BEEF-vdW gives YCo2Ge2 [I4/mmm] (+1.5% biaxial strain in the (001) plane) a mean atomic volume of 16.2 Å3/atom. DFT (r2SCAN) predicts that Hf44TiB90 [Cmmm] has a mean atomic volume of 9.8 Å3/atom. r2SCAN+rVV10 gives TlIn5Se7 [P21/m] a mean atomic volume of 26.0 Å3/atom. Experiment gives it a volume of 25.80 Å³/atom (diffraction). DFT (r2SCAN) predicts that LiHfS2 [R3m] has a mean atomic volume of 17.9 Å3/atom.